DFT results

formula & symmetry & system & theory & remark & result & measured \\
\hline
Rb$_2$RhBr$_2$Cl$_4$ & #139 & - & r2SCAN+rVV10 & - & mean Bader basin volume (Rb) 26.4 Å³; mean Bader basin volume (Rh) 13.1 Å³; mean Bader basin volume (Br) 32.3 Å³; mean Bader basin volume (Cl) 28.4 Å³ & - \\
Nb$_2$CP MAX phase & - & - & LAK & - & density of states within about 0.4 eV of the Fermi level 0.314 states/eV per atom & - \\
Ba$_2$Bi$_2$O$_2$Te$_2$S & #12 & - & DFT (PBEsol) & - & volume 27 Å³/atom & - \\
CH5B9Br5Cs & P4/nmm & (001) surface, ending in H over C, 4 H, 4 B and 4 B & r2SCAN+rVV10 & - & surface energy 0.1 J/m2 & - \\
C15 TaV$_2$ & - & - & revPBE+D3 & - & isotropic shear modulus 44.2 GPa; isotropic Young's modulus 124 GPa; isotropic Poisson's ratio 0.405; elastic constant C11 289 GPa; elastic constant C12 182 GPa; elastic constant C13 182 GPa & shear modulus 47.8 GPa (10 K, resonant ultrasound spectroscopy), Poisson's ratio 0.375 (300 K, resonant ultrasound spectroscopy); TaV2 (alloy, Im-3m): Young's modulus 143.8 GPa (295 K, resonant ultrasound spectroscopy) \\
TiCu$_2$Zn & #123 & - & r2SCAN meta-GGA & - & electrons per atom (filled shells, Ti 3d) 3.0; band centre from the Fermi level (filled shells, Ti 3d) -1.68 eV; electrons per atom (filled shells, Cu 3d) 9.7; band centre from the Fermi level (filled shells, Cu 3d) -3.38 eV; electrons per atom (filled shells, Zn 3d) 10; band centre from the Fermi level (filled shells, Zn 3d) -7.63 eV & - \\
CoZnGe & P42/mmc & - & r2SCAN meta-GGA & - & field gradient Vzz (Co) -0.99 ×10²¹ V/m²; field gradient's asymmetry (Co) 0.00; quadrupole coupling size (Co) 10.0 MHz; highest NQR line (Co) 2.14 MHz; field gradient Vzz (Zn) 10.0 ×10²¹ V/m²; field gradient's asymmetry (Zn) 0.74 & - \\
Sr$_2$RuCuN & #123 & - & r2SCAN meta-GGA & - & field gradient Vzz (Sr) -10.5 ×10²¹ V/m²; field gradient's asymmetry (Sr) 0.39; quadrupole coupling size (Sr) 77.6 MHz; highest NQR line (Sr) 12.8 MHz; field gradient Vzz (Ru) -22.0 ×10²¹ V/m²; field gradient's asymmetry (Ru) 0.00 & - \\
Li$_2$RbCs$_3$P$_2$ & #6 & - & r2SCAN meta-GGA & - & mean electron effective mass 0.25 m_e & - \\
Sc3Cu2Au & P-3m1 & - & r2SCAN meta-GGA & - & absorption of a small sphere in water (400 to 700 nm) 26 μm²/μm³; absorption of a small sphere in water (700 to 1350 nm) 9.1 μm²/μm³ & - \\
Ba3W2O9 & R-3c & - & r2SCAN meta-GGA & - & field gradient Vzz (Ba) -2.24 ×10²¹ V/m²; field gradient's asymmetry (Ba) 0.79; quadrupole coupling size (Ba) 12.8 MHz; highest NQR line (Ba) 7.01 MHz; field gradient Vzz (W) 21.0 ×10²¹ V/m²; field gradient's asymmetry (W) 0.00 & - \\
Re(0001)–La-terminated La$_2$SiO$_5$(010) interface & - & - & r2SCAN+rVV10 with HSE06 band edges & - & electron barrier 2.30 eV & - \\
VTc(100) (Pm$\bar{3}$m)/PtP$_2$(100) (Pa$\bar{3}$) interface & - & - & r2SCAN+rVV10 with HSE06 band edges & this method failed a lab check: a barrier's change between two metals on one substrate & electron barrier 0.98 eV; hole barrier 0.78 eV & - \\
Na3As-type Li$_3$P & - & pressurized to 9 GPa & MACE-MPA-0 (machine-learned potential) & - & volume 12 Å³/atom & Li3P (P63/mmc) at ambient pressure: volume 14.63 Å³/atom (167 K, diffraction) \\
NbZr5N6 & P4/mmm & - & DFT (PBEsol) & - & elastic constant C33 589.7 GPa; elastic constant C44 114.2 GPa; Poisson's ratio (Hill average) 0.261; longitudinal speed of sound in a polycrystal 8.022 km/s; transverse speed of sound in a polycrystal 4.560 km/s; elastic Debye temperature 667.2 K & - \\
PtCs$_2$Cl$_4$ & #123 & - & r2SCAN+rVV10 & - & mean on site force constant (Cs) 32 N/m; mean on site force constant (Pt) 259 N/m; mean on site force constant (Cl) 87 N/m & - \\